The electron affinity of Al is 0.43 eV.

The measured electron affinity of Si is 1.39 eV.

The electron affinity of P is 0.75 eV.

The electron affinity of S is 2.08 eV.